| compound | symmetry | case | theory | remark | result | experiment |
|---|---|---|---|---|---|---|
| hexagonal LaBr3 | P63/m | - | PBEsol | - | calculated density 5.201 g/cm³; average nearest-neighbor distance 3.063 angstrom; a-axis length 7.920 angstrom; unit-cell edge length c 4.450 angstrom; average distance from the Br site to its 3 nearest neighbors 3.087 angstrom | density 5.1 g/cm³, a = 7.971, c = 4.522 Å |
| CaMgSi2N4 | I-4 | - | r2SCAN | - | volume per atom 11.3 Å3/atom | - |
| monoclinic LiAlS4 | P2_1/c | compare: mixture | PBE against the same mixture | - | formation energy from competing phases (GGA-PBE) 123 meV per atom | - |
| beta-Si3N4 | - | - | r2SCAN+rVV10 with independent particles and HSE06's gap, at 589 nm | - | birefringence at 589 nm (if below the direct band gap) 0.013; sub-direct-gap refractive index n(589 nm) 1.98 | - |
| Pt2Al3 | P-3m1 | - | LAK | - | volume per atom 16.1 Å3/atom | - |
| orthorhombic Ba3ZrO5 | Immm | - | r2SCAN | - | E_f -3.18 eV/atom | - |
| KZnSb | P63/mmc | - | r2SCAN+rVV10 | - | computed direct band gap 1.08 eV | - |
| rhombohedral ordered Hg0.5Mg0.5S | R3m | - | GLLB-SC | - | computed smallest valence-to-conduction band gap at the same k-point 1.839 eV | - |
| K5CdP | P-6m2 | - | r2SCAN | - | electrical resistivity due to phonon scattering at 300 K along the least resistive direction 6.43 micro-ohm cm; resistivity anisotropy ρ_max/ρ_min 19.32; ρph(77 K) from Ziman's formula with r2SCAN 2.07 micro-ohm cm; phonon-limited (1/ρ)(dρ/dT) at T = 300 K from r2SCAN 0.34 % per K; τ_Drude (300 K, r2SCAN) 53.8 fs; r2SCAN plasma frequency 3.11 eV | - |
| monoclinic Ga2S3 | Cm | - | r2SCAN | - | calculated density 3.50 g/cm³; energy of cohesion 3.67 eV/atom | Ga2S3 (Cc): density 3.65 g/cm³ (298 K), cohesive energy 3.92 eV per atom (heats of formation) |
| MoFeAl6 | C2/m | (010) surface, 5.5 Å film | PBEsol | doubtful | computed VBM–CBM gap 0.00 eV | - |
| orthorhombic TiSiO4 | Cmmm | - | AM05 | - | hole effective mass (harmonic mean over directions) 1.777 mₑ | - |
| tetragonal BeWO4 | I-4 | - | r2SCAN | - | hole effective mass in the heaviest direction 3.89 mₑ; energy separation between the highest and second-highest valence bands at the VBM k-point 0.00 eV; smallest vertical gap to the next band up among states near the conduction band edge 0.27 eV; minimum VB1–VB2 splitting over states near the VBM 0.00 eV | - |
| fluorite-type NiSi2 | - | at 2 gigapascals | PBE | - | lowest optical-branch frequency at the BZ center (negative for an imaginary mode) 309.2 1/cm | - |
| tetragonal PtBe12 | I4/mmm | - | r2SCAN+rVV10 | - | volume per atom 8.4 Å3/atom | - |
| monoclinic CsK3Se2S4 | Cm | - | PET-OMAD-S+D3(BJ) (machine-learned potential) | - | G_Hill 13.50 GPa; Young's modulus (Voigt–Reuss–Hill average) 34.03 GPa; highest Γ-point phonon frequency of the simulation cell 370.0 1/cm; excess enthalpy over a mechanical mixture of Cm CsK3Se6 and Cm CsK3S6 -7.465 meV per atom; Poisson's ratio (Voigt–Reuss–Hill average) 0.261; speed of sound (longitudinal, polycrystalline) 3.506 km s⁻¹ | - |